Calculated properties

Task: estimate the r2SCAN+U result for Li3Ni3FeO8 (P-1).
Answer: CBM effective mass 2.90 mₑ

Q: What does r²SCAN give for Zn$_2$GeAs$_3$(001) (Cc) (terminated by 3 As over Zn$_2$Ge)?
A: The E$_{vac}$ − E$_F$ is 4.88 eV.

Task: estimate the r2SCAN+U result for the iron tungsten oxide Fe$_2$WO$_6$ (Pbcn).
Answer: magnitude of the Fe spin magnetic moment with spin-orbit coupling 3.94 μ_B

Q: What does r²SCAN give for Sc$_4$SbTeBr$_4$ (P2/m)?
A: The density ρ is 4.48 g cm⁻³, the formation energy with respect to competing phases is 48 meV/atom, the cohesive energy is 4.15 eV/atom and the electronic DOS g(E$_F$) is 0.54 per eV per atom.

Q: What does r²SCAN give for the (10-17) surface of Sc5Bi4Se (R-3m)?
A: The specific surface energy is 0.57 J/m2.

Task: estimate the r²SCAN result for the yttrium silver selenide Y$_2$AgSe (Cmcm).
Answer: lightness in the CIE L*a*b* color space 72, CIELAB a* 10, b* 21 and colour coordinate C* (CIELAB) 23

Q: What does r2SCAN+rVV10 give for a neutral Te vacancy in Ta4SiTe4 (Pbam) (site 4g at 0.18 0.81 0, Te-rich)?
A: The unrelaxed E$_{form}$ is 2.91 eV and the variation of the total magnetic moment is 0.0 μ_B.

Q: What does r2SCAN + spin-orbit coupling give for electrons as charge carriers in hafnium aluminum carbide HfAl$_4$C$_4$ (P$\bar{3}$m1) (remark: The undoped crystal's own electrons and holes change the coefficient by 10 μV/K or more up to 10²⁰ per cm³ at 300 K, up to 10²¹ at 600 K and up to 10²¹ at 900 K, and the second set's often at heavier doping and lower temperature too. Those values, of which some even have their sign reversed, hang on the overlap, and on giving electrons and holes the same relaxation time. r2SCAN can close a real gap)?
A: The thermoelectric power (TEP) at 900 K with doping of 1e+18 per cubic centimetre is -2 μV/K, the thermoelectric power (TEP) at 900 K with doping of 1e+19 per cubic centimetre is -2 μV/K, the thermoelectric power (TEP) at 900 K with doping of 1e+20 per cubic centimetre is -3 μV/K and the thermoelectric power (TEP) at 900 K with doping of 1e+21 per cubic centimetre is -17 μV/K.

Task: estimate the PBEsol + spin-orbit coupling result for the Ca-Au compound CaAu (Cmcm).
Answer: λ 0.36, relative contribution of the three lowest phonon branches to λ 39 %, SC transition temperature (Tc) 0.00 K, superconducting Tc from anisotropic theory 0.00 K, phonon-enhanced Sommerfeld coefficient 5.0 mJ/(K² mol of formula units) and Fermi-level density of states g(E$_F$) summed over spin 0.78 per eV per atom

Q: What does r²SCAN give for the La-Mg compound La$_4$Mg$_3$ (I4/mmm)?
A: The ε′(633 nm) is -13 and the optical dielectric constant (imaginary part, 633 nm) is 20.

Q: What does r²SCAN give for the yttrium vanadium sulfide YVS$_3$ (Pnma)?
A: The site-projected magnetic moment of V is 1.74 μ_B.

Q: What does r²SCAN give for zircon-type TmPO$_4$ (at 300 K)?
A: The a-axis lattice thermal conductivity of a single 100 nm grain is 8.0 W/m-K, the b-axis lattice thermal conductivity of a single 100 nm grain is 8.0 W/m-K and the phonon thermal conductivity in the c direction inside one 100 nm grain is 9.9 W/m-K.

Task: estimate the r2SCAN+rVV10 result for I4$_1$/amd Sn (100) on an I4/m Ta$_4$N$_5$ (001) substrate.
Answer: work of interfacial separation 1.29 J/m2, shortest nearest-neighbour distance across the interface 2.99 Å and Φ(film) − Φ(substrate) 1.21 eV

Task: estimate the r2SCAN+U result for the barium nickel osmium oxide Ba$_2$NiOsO$_6$ (P$\bar{3}$m1).
Answer: density ρ 7.67 g cm⁻³

Q: What does GGA-PBEsol give for the lanthanum manganese germanide LaMnGe (P4/nmm) (+2% uniaxial strain along [001], other dimensions held)?
A: The calculated band gap is 0.00 eV.

Task: estimate the r²SCAN result for the Ni-Sn compound Ni$_3$Sn (I4/mmm).
Answer: bulk modulus B$_0$ 186 GPa

Q: What does r²SCAN give for Sr$_2$(CN$_2$)F$_2$ (P$\bar{3}$m1) (at 300 K)?
A: The isochoric volumetric heat capacity is 1.94 MJ/(m³ K).

Task: estimate the r²SCAN result for the Y-Sc-In compound Y$_5$ScIn$_4$ (P4/mmm).
Answer: avg. Bader vol. (Y) 20.0 Å3, avg. Bader vol. (Sc) 29.0 Å3 and avg. Bader vol. (In) 35.4 Å3

Q: What does r2SCAN+rVV10 give for the barium platinum phosphide Ba$_8$Pt$_3$P (R$\bar{3}$m)?
A: The 5p orbital population per Ba atom (occupied states) is 6.0, the band center ε_5p − E$_F$ of occupied Ba states is -14.20 eV, the 5d orbital population per Pt atom (occupied states) is 9.5, the band center ε_5d − E$_F$ of occupied Pt states is -3.04 eV, the 3p orbital population per P atom (occupied states) is 5.0 and the band center ε_3p − E$_F$ of occupied P states is -2.01 eV.

Task: estimate the HSE06 + spin-orbit coupling result for holes in KAlF4 (P4/mmm) (remark: The holes are so heavy that they may hop rather than move in bands, which the calculation assumes).
Answer: thermoelectric power (TEP) at 900 K with doping of 1e+18 per cubic centimetre 915 μV/K, thermoelectric power (TEP) at 900 K with doping of 1e+19 per cubic centimetre 717 μV/K, thermoelectric power (TEP) at 900 K with doping of 1e+20 per cubic centimetre 518 μV/K and thermoelectric power (TEP) at 900 K with doping of 1e+21 per cubic centimetre 320 μV/K

Q: What does r²SCAN give for the Mn-Co compound Mn$_5$Co$_3$ (P4/mmm)?
A: The V/N is 12.2 Å^3/atom.

Experimentally, CdSO4 (Pmn21) at ambient pressure has a volume of 12.12 Å³/atom (diffraction).
Q: What does PET-OMAD-S (machine-learned potential) give for α-anhydrous cadmium sulfate (8 GPa)?
A: The V/N is 11.2 Å^3/atom.

Task: estimate the PBEsol+DMFT result for the cobalt carbide Co$_2$C (P$\bar{3}$1m).
Answer: long-time d-shell moment in the paramagnet (maximum over sites) 0.254 μ_B, maximum equal-time d-shell moment 1.456 μ_B and effective mass enhancement 1.593

Q: What does r²SCAN give for W2MnFe3 (P63/mmc)?
A: The R(450 nm) is 57 %, the R(550 nm) is 59 %, the R(633 nm) is 64 % and the R(650 nm) is 64 %.